DFT results

PET-OMAD-S (machine-learned potential) gives Mg4PbGe (P4/mmm) an average linear CTE at 300 K of 20.44 ppm/°C, a macroscopic Grüneisen parameter at 300 K of 1.613, a heat capacity at constant pressure (300 K) of 145.26 J/(mol K) and an entropy at 298.15 K of 206.22 J/(mol K).

In the lab, KBr (Fm-3m) shows a linear thermal expansion coefficient of 43 10⁻⁶/K (293 to 333 K), a Grüneisen parameter of 1.43 (adiabatic decompression), a heat capacity of 52.3 J/(mol K) (298 K) and a standard entropy of 95.9 J/(mol K) (cubic, 298 K). PET-OMAD-S (machine-learned potential) gives rock-salt potassium bromide (KBr) an average linear CTE at 300 K of 42.17 ppm/°C, a macroscopic Grüneisen parameter at 300 K of 1.627, a heat capacity at constant pressure (300 K) of 52.12 J/(mol K) and an entropy at 298.15 K of 97.70 J/(mol K).

Experiment gives NaCl (Fm-3m) a linear thermal expansion coefficient of 39.5 10⁻⁶/K (283 K), a Grüneisen parameter of 1.57 (283 K), a heat capacity of 49.8 J/(mol K) (cubic, single crystal) and a standard entropy of 72.1 J/(mol K) (halite, 298.15 K). PBE predicts that rock-salt sodium chloride (NaCl) has an average linear CTE at 300 K of 40.94 ppm/°C, a macroscopic Grüneisen parameter at 300 K of 1.699, a heat capacity at constant pressure (300 K) of 51.02 J/(mol K) and an entropy at 298.15 K of 74.02 J/(mol K).

PET-OMAD-S (machine-learned potential) predicts that Al3P2N (Cmc21) has an average linear CTE at 300 K of 3.384 ppm/°C, a macroscopic Grüneisen parameter at 300 K of 0.570, a heat capacity at constant pressure (300 K) of 115.98 J/(mol K) and an entropy at 298.15 K of 109.56 J/(mol K).

Experimentally, GaP (F-43m) has a linear thermal expansion coefficient of 4.65 10⁻⁶/K (295 K), a Grüneisen parameter of 0.76 (high-temperature value, thermal expansion), a heat capacity of 43.903 J/(mol K) (zincblende, 300 K) and a standard entropy of 52.3 J/(mol K) (cubic, 298 K). PBEsol predicts that 3C-gallium phosphide (GaP) has an average linear CTE at 300 K of 4.873 ppm/°C, a macroscopic Grüneisen parameter at 300 K of 0.700, a heat capacity at constant pressure (300 K) of 43.76 J/(mol K) and an entropy at 298.15 K of 52.40 J/(mol K).

PBEsol predicts that ordered CdTe0.25S0.75 (#215) has an average linear CTE at 300 K of 4.346 ppm/°C, a macroscopic Grüneisen parameter at 300 K of 0.498, a heat capacity at constant pressure (300 K) of 47.14 J/(mol K) and an entropy at 298.15 K of 78.70 J/(mol K).

In the lab, CaO (Fm-3m) at ambient pressure shows a Grüneisen parameter of 1.27, a heat capacity of 42.8 J/(mol K) and a standard entropy of 9.5 cal/(mol K) (298 K, heat capacity measurements). In the lab, CaO (cubic, Fm-3m) at ambient pressure shows a linear thermal expansion coefficient of 13.8 10⁻⁶/K (293 to 1273 K). LDA predicts that rock-salt CaO (Fm-3m) (at 16 GPa) has an average linear CTE at 300 K of 5.971 ppm/°C, a macroscopic Grüneisen parameter at 300 K of 1.283, a heat capacity at constant pressure (300 K) of 39.56 J/(mol K) and an entropy at 298.15 K of 32.70 J/(mol K).

PBEsol predicts that ordered BeTe0.75Se0.25 (#215) has an average linear CTE at 300 K of 7.404 ppm/°C, a macroscopic Grüneisen parameter at 300 K of 0.873, a heat capacity at constant pressure (300 K) of 41.04 J/(mol K) and an entropy at 298.15 K of 50.60 J/(mol K).

In experiments on KI (Fm-3m), the linear thermal expansion coefficient is 40.3 10⁻⁶/K (cubic), the Grüneisen parameter is 1.63 (298.15 K, thermodynamic), the heat capacity is 55.1 J/(mol K) (298 K) and the standard entropy is 106.32 J/(mol K) (298.15 K). PBEsol gives rock-salt potassium iodide (KI) an average linear CTE at 300 K of 40.90 ppm/°C, a macroscopic Grüneisen parameter at 300 K of 1.576, a heat capacity at constant pressure (300 K) of 52.14 J/(mol K) and an entropy at 298.15 K of 106.80 J/(mol K).

PBEsol predicts that CsCl-type HfRu has an average linear CTE at 300 K of 6.196 ppm/°C, a macroscopic Grüneisen parameter at 300 K of 1.666, a heat capacity at constant pressure (300 K) of 48.24 J/(mol K) and an entropy at 298.15 K of 67.70 J/(mol K).

PET-OMAD-S (machine-learned potential) predicts that ordered Sc0.5In0.5N (#123) has an average linear CTE at 300 K of 10.38 ppm/°C, a macroscopic Grüneisen parameter at 300 K of 2.031, a heat capacity at constant pressure (300 K) of 41.34 J/(mol K) and an entropy at 298.15 K of 41.06 J/(mol K).

In experiments on Rb (Im-3m) at ambient pressure, the linear thermal expansion coefficient is 90 10⁻⁶/K (293 K), the Grüneisen parameter is 1.26 (295 K, from the measured piston-displacement P-V-T equation of state), the heat capacity is 7.27 cal/(mol K) (constant value given from 298 K to melting point) and the standard entropy is 76.78 J/(mol K) (298.15 K). PET-OMAD-S (machine-learned potential) gives Rb (Im-3m) (at 2 GPa) an average linear CTE at 300 K of 6.264 ppm/°C, a macroscopic Grüneisen parameter at 300 K of 0.224, a heat capacity at constant pressure (300 K) of 24.86 J/(mol K) and an entropy at 298.15 K of 66.02 J/(mol K).

In experiments on BaSe (Fm-3m), the standard entropy is 90.8 J/(mol K) (B1, 298.15 K). PBE gives rock-salt barium selenide (BaSe) (#225) an average linear CTE at 300 K of 15.51 ppm/°C, a macroscopic Grüneisen parameter at 300 K of 1.519, a heat capacity at constant pressure (300 K) of 50.06 J/(mol K) and an entropy at 298.15 K of 93.54 J/(mol K).

In experiments on LiI (Fm-3m), the linear thermal expansion coefficient is 56 10⁻⁶/K (rocksalt), the Grüneisen parameter is 2.19 (NaCl structure, from thermal data), the heat capacity is 50.28 J/(mol K) (298.15 K) and the standard entropy is 85.77 J/(mol K) (298.15 K). PET-OMAD-S (machine-learned potential) predicts that lithium iodide (LiI) (#225) has an average linear CTE at 300 K of 36.44 ppm/°C, a macroscopic Grüneisen parameter at 300 K of 1.542, a heat capacity at constant pressure (300 K) of 50.20 J/(mol K) and an entropy at 298.15 K of 83.50 J/(mol K).

In experiments on Mg2Si (Fm-3m), the linear thermal expansion coefficient is 14.8 10⁻⁶/K (CaF2 type), the Grüneisen parameter is 1.32 (high-temperature value, thermal expansion), the heat capacity is 67.76 J/(mol K) (powder, 298.15 K, DSC) and the standard entropy is 75 J/(mol K). PET-OMAD-S (machine-learned potential) gives Mg2Si (Fm-3m) an average linear CTE at 300 K of 13.40 ppm/°C, a macroscopic Grüneisen parameter at 300 K of 1.180, a heat capacity at constant pressure (300 K) of 68.55 J/(mol K) and an entropy at 298.15 K of 77.16 J/(mol K).

As measured, CsI (Pm-3m) has a linear thermal expansion coefficient of 50 10⁻⁶/K (298 to 323 K), a Grüneisen parameter of 2 (CsCl structure, 298 K, thermal expansion data), a heat capacity of 52 J/(mol K) (300 K) and a standard entropy of 127 J/(mol K) (298 K). PBEsol gives B2 cesium iodide (CsI) an average linear CTE at 300 K of 50.85 ppm/°C, a macroscopic Grüneisen parameter at 300 K of 2.175, a heat capacity at constant pressure (300 K) of 54.58 J/(mol K) and an entropy at 298.15 K of 123.00 J/(mol K).